Calculated properties

We ran MS0 on LiLuNiSn intermetallic (F-43m, #216) and found that its formation energy per atom is -0.62 eV/atom.
We ran r²SCAN on cesium dithionate (Cs2S2O6) (P63mc, #186) and found that its formation energy per atom is -1.78 eV/atom.
We ran r²SCAN+rVV10 on the bismuth indium telluride BiIn3Te2 (P-3m1, #164) and found that its formation energy per atom is -0.27 eV/atom.
We ran r²SCAN on Zn2SCl2 (I-4m2, #119) and found that its formation energy per atom is -1.21 eV/atom.
When iridium diboride (IrB2) (Pmmn, #59) is calculated with GGA-PBEsol, the formation energy per atom is -0.12 eV/atom.
We ran r²SCAN+D3(BJ) on Se5S3 (P1) and found that its formation energy per atom is 0.01 eV/atom.
When the silver zinc gallium sulfide AgZn2GaS4 (Aem2, #39) is calculated with r²SCAN, the formation energy per atom is -0.78 eV/atom.
We ran PET-OMAD-S (machine-learned potential) on the magnesium mercury zinc sulfide MgHg2ZnS4 (P3m1, #156) and found that its formation energy per atom is -0.63 eV/atom.
When Na3Sr3Sb2Bi (P-62m, #189) is calculated with optB88-vdW, the formation energy per atom is -0.95 eV/atom.
We ran MS1 on Mn3Co4 intermetallic (I4/mmm, #139) (remark: doubtful: it includes the strain energy of another functional's geometry) and found that its formation energy per atom is -0.20 eV/atom.
When Ca2Eu2BiAsO (I4mm, #107) is calculated with r²SCAN+rVV10, the formation energy per atom is -1.87 eV/atom.
When the gold aluminum telluride AuAlTe2 (I-42d, #122) is calculated with optPBE-vdW, the formation energy per atom is -0.29 eV/atom.
When MnP-type platinum monogermanide (Pnma, #62) is calculated with optB88-vdW, the formation energy per atom is -0.44 eV/atom. In experiments on PtGe (Pnma), the formation enthalpy is -90.79 kJ/mol (direct synthesis calorimetry).
We ran r²SCAN on SmTbO2Se (P3m1, #156) and found that its formation energy per atom is -3.40 eV/atom.
We ran rev-vdW-DF2 on LiTiSCl3 (P-3, #147) and found that its formation energy per atom is -1.74 eV/atom.
When Mo3TeS8 (R-3m, #166) is calculated with rVV10, the formation energy per atom is -0.40 eV/atom.
We ran r²SCAN on La3Sc intermetallic (I4/mmm, #139) and found that its formation energy per atom is 0.05 eV/atom.
We ran r²SCAN on Ca3In2NpN6 (C2/m) and found that its formation energy per atom is -0.95 eV/atom.
We ran RPA@PBEsol on the iron aluminum silicide Fe2AlSi (P4/mmm, #123) (remark: doubtful: it includes the strain energy of another functional's geometry) and found that its formation energy per atom is -0.32 eV/atom.
When ErAgSn (P-62m) is calculated with r²SCAN, the formation energy per atom is -0.62 eV/atom.
We ran GGA-PBEsol on InGaNAs (R3m, #160) and found that its formation energy per atom is 0.04 eV/atom.
We ran GGA-PBEsol on Mg2La8In intermetallic (C2/m, #12) and found that its formation energy per atom is -0.11 eV/atom.
We ran LDA on cesium hexafluorosilicate (Cs2SiF6) (Fm-3m, #225) and found that its formation energy per atom is -3.61 eV/atom. As measured, it has a formation enthalpy of -2801 kJ/mol (298 K).
When the barium magnesium silver germanide BaMgAgGe2 (I-4m2, #119) is calculated with r²SCAN, the formation energy per atom is -0.48 eV/atom.
When AgCu2 intermetallic (P-3m1, #164) is calculated with HSE (remark: doubtful: it includes the strain energy of another functional's geometry), the formation energy per atom is 0.09 eV/atom.
We ran r²SCAN on the barium calcium phosphide BaCa2P2 (P-3m1, #164) and found that its formation energy per atom is -1.35 eV/atom.
We ran r²SCAN on Cu2GaAsSe4 (I-42m, #121) and found that its formation energy per atom is -0.26 eV/atom.
We ran r²SCAN on ZnSbF5 (P21/c, #14) and found that its formation energy per atom is -2.49 eV/atom.
When the thallium lanthanum oxide TlLa3O6 (Cmc21, #36) is calculated with r²SCAN, the formation energy per atom is -2.98 eV/atom.
When Ti4Ag3Au5 (I4mm) is calculated with MACE-MPA-0 (machine-learned potential) (remark: doubtful: it relaxed to a cell whose proportions differ from the given one's by over 8%), the formation energy per atom is -0.21 eV/atom.
When Hf3SSe3Te2 (P3m1, #156) is calculated with HSE06+D3(BJ), the formation energy per atom is -1.39 eV/atom.
We ran rev-vdW-DF2 on SnSb2Te4 (R-3m, #166) and found that its formation energy per atom is -0.17 eV/atom. Experimentally, it has a formation enthalpy of -140.4 kJ/mol (298 K, EMF).